DFT results

1. intermetallic Sr₂NiAu [P6₃/mmc, #194]: DFT (PBEsol) ΔE_f -0.3 eV/atom
2. Ca₂Pb₄Se₃S₃ [P2/m, #10]: hybrid DFT (HSE06) ΔE_f -1.1 eV/atom
3. barium strontium oxide (BaSrO₄) [Cmmm, #65]: r²SCAN+D4 ΔE_f -2.1 eV/atom
4. gallium zirconium oxide (Ga₂ZrO₃) [P2₁/c, #14]: DFT (r2SCAN) ΔE_f -2.4 eV/atom
5. intermetallic PtCuAl [Imma, #74]: DFT (r2SCAN) ΔE_f -0.5 eV/atom
6. intermetallic LaIn₂ [Fd-3m, #227]: r²SCAN+SOC ΔE_f -0.6 eV/atom
7. cesium thallium silver bromide (Cs₂TlAg₂Br₇) [I4/mmm, #139]: r²SCAN+rVV10 ΔE_f -1.0 eV/atom
8. intermetallic Cs₅Sr [Cmmm, #65]: DFT (r2SCAN) ΔE_f 0.1 eV/atom
9. Sc4IrIn3 [P4/mmm]: r²SCAN+rVV10 ΔE_f -0.7 eV/atom
10. CdGe₆Te₇ [R3, #146]: r²SCAN+rVV10 ΔE_f -0.1 eV/atom
11. intermetallic Sc₃HfZn₄ [P4/mmm, #123]: DFT (r2SCAN) ΔE_f -0.4 eV/atom
12. intermetallic Ti₂Ga [P6₃/mmc, #194]: SCAN ΔE_f -0.5 eV/atom [experimental value: formation enthalpy = -117 kJ/mol, or -0.404 eV per atom (by high-temperature direct synthesis calorimetry)]